Calculated properties

[LDA] Al6ScY2Zn6 (space group Fmmm, no. 69), uniaxial strain ε = -2.4% along [001]: computed electronic band gap = 0.0 eV
[HSE] O6PaTaTl2 (space group Fm-3m, no. 225): computed electronic band gap = 3.1 eV
[r²SCAN] LiOs4Ta5 (space group C2/m, no. 12): computed electronic band gap = 0.0 eV
[r²SCAN] CuMg2Zr (space group P4/mmm, no. 123): computed electronic band gap = 0.0 eV
[GLLB-SC] AlBN2 (space group P3m1), at 6 GPa: computed electronic band gap = 7.1 eV
[HSE] BaSrO2 (space group P4/mmm): computed electronic band gap = 3.6 eV
[MS2] CdEr2S4 spinel (remark: 4f levels left out): computed electronic band gap = 1.4 eV [measured: optical gap 1.8 eV (spinel, approximate, optical absorption)]
[r²SCAN] Ir3Pt (space group R-3m, no. 166), (11-20)-oriented surface, 8.2 Å thick layer: computed electronic band gap = 0.0 eV
[M06-SX] t-hafnia, pressurized to 5 GPa: computed electronic band gap = 6.8 eV [measured: HfO2 (monoclinic, P21/c) at ambient pressure: band gap 5.54 eV (single crystal, optical measurement quoted from earlier work)]
[HSE] As2GaGe (space group Cm, no. 8): computed electronic band gap = 1.1 eV
[HSE] scheelite lutetium phosphate: computed electronic band gap = 7.9 eV [measured: LuPO4 (I41/amd): band gap 8.3 eV]
[HSE] C12H12Cl3NO2 (space group P-1, no. 2): computed electronic band gap = 1.8 eV
[r²SCAN] Co2Er3Ge4 (space group C2/m, no. 12) (remark: 4f levels left out): computed electronic band gap = 0.0 eV
[r²SCAN] Ti2FeSb2 (space group P-6m2): computed electronic band gap = 0.0 eV
[an optimally tuned hybrid with spin-orbit coupling] gamma-copper iodide, using the r2SCAN-rVV10 relaxed structure: computed electronic band gap = 3.0 eV [measured: band gap 3.0 eV]
[r²SCAN] CeFeH8Li2 (space group P2/m, no. 10): computed electronic band gap = 0.0 eV